β-Zr$_2$O(PO$_4$)$_2$
functional: r2SCAN+rVV10
average volume per atom: 13.2 Å3/atom
experiment: volume 13.06 Å³/atom (diffraction)